First-principles data

- lithium zinc arsenide (LiZnAs) in P4/nmm, #129: r2SCAN ΔE (half-Heusler) -75 meV/atom
- monoclinic hafnium oxide in P21/c, #14, vacancy–H complex (V_Hf–H_i): PBE0 (remark: the host may rearrange around v_Hf–H_i(+1); the host may rearrange around v_Hf–H_i(0)) ε(+/0) − E_v 1.51 eV
- Co4HfGa3 in Im-3m: r2SCAN heat of formation -0.24 eV per atom
- Rb2Cu2HgCl6 in C2/m, #12: r2SCAN+rVV10 DOS effective mass m_d* of the conduction band 0.50 m_e, effective density of states for electrons at room temperature 8.8e+18 cm⁻³, energy of the next conduction band above the lowest one 3.17 eV, effective mass of a hole (m*_h) 2.1 m_e, valence band DOS mass 2.7 m_e, N_V (300 K) 1.1e+20 cm⁻³
- Au2GeTe in R-3m, #166: HSE06 calculated bandgap 0.00 eV
- Tl3Sc2US6 in C2/m: r2SCAN net magnetic moment μ 0.00 Bohr magnetons per atom
- BaPd2Ge2 in Cmcm, #63: r2SCAN nearest-neighbour Pd–Ge distance 2.47 Å, nearest-neighbour Ba–Ge distance 3.39 Å
- Ag4Te3S8 in R-3m, #166: r2SCAN n(Ag 4d) per atom summed over filled states 9.8, normalized first moment of the occupied Ag 4d projected density of states about E_F -3.79 eV, n(Te 5s) per atom summed over filled states 2.0, normalized first moment of the occupied Te 5s projected density of states about E_F -12.02 eV, n(Te 5p) per atom summed over filled states 3.0, n(S 3p) per atom summed over filled states 4.7
- SrMg2Au4Al in R-3m, #166: r2SCAN electric field gradient asymmetry η at the aluminum nucleus 0.00, magnitude of C_Q(Al) 1.85 MHz, highest Al NQR frequency 0.554 MHz
- C16H26Cl2N2O16 in P-1, #2: r2SCAN+rVV10 elastic constant C45 3.4 GPa, elastic constant C46 -2.0 GPa, elastic constant C56 -0.5 GPa
- LaMg3As3 in R-3, #148, temperature: 600 K: r2SCAN+rVV10 a-axis κ_ph within one 100 nm crystallite 1.5 W/(m·K), lattice thermal conductivity κ_L of an individual 100 nm crystallite along the b axis 1.5 W/(m·K), phonon thermal conductivity in the c direction inside one 100 nm grain 1.5 W/(m·K)
- CrP3O9 in P21/c, (001) surface, ending in O (out of 3 O) over CrO (out of CrO3), O, O, P, P, half a plane of O, O, O (out of CrO2), 2 O (out of 3 O) and P: r2SCAN+U height of occupied surface states above the valence-band maximum (VBM) 0.48 eV, depth of empty surface states below the conduction band minimum 2.30 eV, isotropic part of the surface stress tensor (positive for tension) 0.3 N/m
- magnesium selenate (MgSeO4) in Cmcm, #63: r2SCAN static k value 6.8
- gadolinium tritelluride (GdTe3) in Cmcm, #63: r2SCAN+rVV10 heat of formation -1.09 eV per atom; vs experiment: formation enthalpy -385.9 kJ/mol (298 K, EMF of concentration cells against a GdTe electrode)
- iron(II) selenate (FeSeO4) in Cmcm, #63: HSE06 high-frequency dielectric constant 3.27, real part of the refractive index 1.81, linear birefringence 0.046, below-bandgap Fresnel reflectance 0.083, electronic polarizability α_e 7.78 Å³ per formula unit
- AlB2-type niobium diboride in P6/mmm, #191, -0.8% biaxial strain parallel to (10-10): HSE06 lowest Γ-point phonon frequency excluding acoustic modes (imaginary reported as negative) 430.2 cm⁻¹